First-principles data

Br10PdY6 (#2)
functional: r2SCAN+rVV10
C11: 48.0 GPa
C12: 11.4 GPa
C13: 9.4 GPa
C22: 54.0 GPa
C23: 12.2 GPa
C33: 44.4 GPa

delta-AlLiO2
functional: PBEsol
lowest q = 0 optical phonon frequency ν_opt (minus sign if imaginary): 186.5 cm⁻¹
average lattice thermal conductivity at 300 K: 22.94 W/m-K
300 K lattice thermal conductivity (LTC) transverse to the c axis: 24.44 W/m-K
lattice thermal conductivity in the c direction at 300 K: 19.93 W/m-K
directionally averaged lattice thermal conductivity at 300 K without isotope scattering: 23.09 W/m-K
expt.: AlLiO2 (P41212): thermal conductivity 13.5 W/(m K) (300 K, experimental value quoted from Ortiz et al.)

RhSb3 (Im-3)
functional: r2SCAN+D3
G (polycrystalline average): 61.3 GPa
polycrystalline Young's modulus E: 153 GPa
orientation-averaged Poisson's ratio: 0.250
C11: 202 GPa
C12: 52.2 GPa
C13: 52.2 GPa

HN2P (#13)
functional: r²SCAN
Pugh's ratio B/G: 0.94
longitudinal sound velocity vL: 7.43 km s⁻¹
transverse speed of sound: 4.93 km s⁻¹
Debye velocity: 5.39 km s⁻¹
Debye temperature (ΘD): 762 K
minimum lattice thermal conductivity: 2.2 W/m-K